Calculated properties

| compound | space group | theory | result | lab value |
|---|---|---|---|---|
| RbZnScTe3 | Cmcm, orthorhombic | HSE06 hybrid DFT | calculated min. direct gap 1.72 eV | - |
| ordered BSe0.5S0.5 | P3m1, trigonal | r2SCAN meta-GGA | calculated min. direct gap 3.48 eV | - |
| RuAsTe | P21/c | HSE06 hybrid DFT | calculated min. direct gap 1.14 eV | - |
| RbKSe | Pnma, orthorhombic | HSE06 hybrid DFT | calculated min. direct gap 3.00 eV | - |
| NiOsO3(OH) | Pc, monoclinic | r2SCAN+U | calculated min. direct gap 1.02 eV | - |
| Ti2Ru3Sb2 | R3m, rhombohedral | HSE06 hybrid DFT | calculated min. direct gap 1.41 eV | - |
| GaSeBr | Pnma | HSE06+D3 | calculated min. direct gap 3.24 eV; density 4.76 g/cm3; energy relative to competing phases -33 meV/atom | GaSeBr (phase not stated): density 3.96 g/cm³ |
| BaCuScSe3 | C2/m, monoclinic | HSEsol | calculated min. direct gap 1.27 eV; density 5.56 g/cm3; energy relative to competing phases 126 meV/atom | - |
| BrCl | Cmcm, orthorhombic | HSE06+D3 | calculated min. direct gap 3.23 eV; density 3.30 g/cm3; energy relative to competing phases 19 meV/atom | - |
| CsTeClF6 | R3m, rhombohedral | HSE06 hybrid DFT | calculated min. direct gap 1.73 eV | - |
| CsTl2LuF6 | R3, rhombohedral | HSE06 hybrid DFT | calculated min. direct gap 5.56 eV | - |
| N2IO6Br | P1, triclinic | HSE06 hybrid DFT | calculated min. direct gap 3.35 eV | - |
| Li3AlF6 | R3, rhombohedral | PBE0 | calculated min. direct gap 11.63 eV; density 2.87 g/cm3; energy relative to competing phases 10 meV/atom | - |
| AgTeO2(NO3) | Pbcn, orthorhombic | r2SCAN+rVV10 | calculated min. direct gap 2.43 eV | - |
| Mg3TeO6 | R3, rhombohedral | HSE06 hybrid DFT | calculated min. direct gap 5.23 eV | - |
| Ca4GeSeS4 | I4 | HSE06 hybrid DFT | calculated min. direct gap 2.80 eV; density 3.13 g/cm3 | - |
| BeAlO(BO3) | P21, monoclinic | HSE06 hybrid DFT | calculated min. direct gap 6.41 eV; density 2.77 g/cm3 | - |
| MgHg2CdS4 | P-4m2, tetragonal | HSE06 hybrid DFT | calculated min. direct gap 1.12 eV | - |
| wolframite-type MgWO4 | - | r2SCAN meta-GGA | calculated min. direct gap 3.88 eV | optical gap 4.17 eV (at an unstated temperature, by ultraviolet–visible spectroscopy, on a sample made by solid-state reaction) |
| LiAlCl4 | I-4, tetragonal | r2SCAN+rVV10 | calculated min. direct gap 6.54 eV | - |
| ordered CaTe0.2Se0.8 | I4/mmm, tetragonal | HSE06 hybrid DFT | calculated min. direct gap 2.62 eV | - |
| K2PoO3 | P63, hexagonal | HSE06 hybrid DFT | calculated min. direct gap 5.11 eV | - |
| BaTiO3 | P41 | r2SCAN meta-GGA | calculated min. direct gap 3.06 eV | BaTiO3 (P4mm): smallest direct gap 3.05 eV (298 K, optical absorption) |
| RbHIBr | R3m | r2SCANh | calculated min. direct gap 5.29 eV; density 2.63 g/cm3 | - |